Calculated properties

Ba2MgMoO6 in Fm-3m by hybrid DFT (HSE06) => calculated band gap 3.47 eV [expt.: band gap = 2.7 eV (powder, diffuse reflectance)]
CaCu₂In₅ in #71 by DFT (r2SCAN) => calculated band gap 0.00 eV